Simulation summary

compound  symmetry  method  volume [Å^3/atom]  experimental value
C12H8CuI2N2O4  P2_1/c  r2SCAN+rVV10  13.1  volume 13.71 Å³/atom (293 K, diffraction)
Rb2EuCl5  Pnma  r2SCAN+rVV10  28.7  -